Simulation summary

Formula; Space group; System; expt.; Theory; Volume [Å³ per atom]
KCuIF; P3m1; -; -; r2SCAN+rVV10; 23.8
Mo₂CoNi₄Cu intermetallic; P4/mmm; -; -; PET-OMat-S (machine-learned potential); 12.0
cubic palladium diselenide; -; -; PdSe2 (Pbca): volume 21.20 Å³/atom (diffraction); r²SCAN; 20.2
TaRh2; Cmcm; -; -; PET-OMat-S (machine-learned potential); 15.3
C4H5O3F3; C2; -; volume 10.18 Å³/atom (100 K, diffraction); r2SCAN+rVV10; 9.5
SrMgAl₄ intermetallic; P6/mmm; -1% axial strain in the [112̄0] direction; -; SCAN; 22.2
zirconium cobalt antimonide (Zr₂CoSb); P2₁/m; -; -; HSE06; 19.6
VRuIrSi3; Pmm2; -; -; r2SCAN+rVV10; 15.2
magnesium orthosilicate; R3̄; -; Mg2SiO4 (Pnma): volume 10.31 Å³/atom (77 K, diffraction); HSE06; 12.5
bismuth zinc platinum oxide (Bi₂ZnPtO₆); P2₁/c; -; -; r²SCAN; 12.7
KThCl5; C2/c; -; -; r2SCAN+rVV10; 33.0
Rb₄BrCl₃; Cmmm; -; -; r2SCAN+rVV10; 36.3
full-Heusler Ni₂MnSb; -; -; volume 13.50 Å³/atom (diffraction); PBEsol; 13.3
tungsten rhenium carbide (WReC₂); R3̄m; -; -; r²SCAN; 12.0
BaSbH; P1; -; -; r²SCAN; 29.2
Ti₂AlAg intermetallic; P4/mmm; -; -; N12; 16.2
LaAg₂AlPb intermetallic; I4mm; 3/3 SL; -; PBEsol; 23.1
francium thallium niobium oxide (Fr₂TlNbO₄); I4̄; -; -; r²SCAN; 25.1
AlSiO₃; P3̄1m; +1% axial strain in the [11̄00] direction; -; PBEsol; 10.9
V2Mo2O11; C2; -; -; r2SCAN+U; 13.4
GeSeSO8; Cm; -; -; r2SCAN+D3(BJ); 13.2
Ta₃O₆N; Cm; -; -; r2SCAN+rVV10; 13.7
cesium thallium mercury bromide (CsTl₂HgBr₆); Cm; -; -; r2SCAN+rVV10; 36.0
Sc₂RhPd intermetallic; Fm3̄m; -; -; SCAN; 17.0
HoCoGa intermetallic; Pnma; -; -; r²SCAN; 17.7
ScC3Bi4; P3m1; -; -; r2SCAN+rVV10; 23.4
B2 ScAg; Pm-3m; -; volume 19.86 Å³/atom (diffraction); PBEsol; 19.4
Ba2AuSb; Fm-3m; -; -; PBEsol+D3(BJ); 31.8
silver cobalt iridium fluoride (AgCoIrF₆); P3̄1c; -; -; r2SCAN+U; 14.3
PaS₄I; P2₁/m; -; -; r2SCAN+rVV10; 29.6
TaWCrMn intermetallic; F4̄3m; -; -; r²SCAN; 13.8
francium thallium yttrium bromide (Fr₂TlYBr₆); Fm3̄m; -; -; r2SCAN+rVV10; 40.9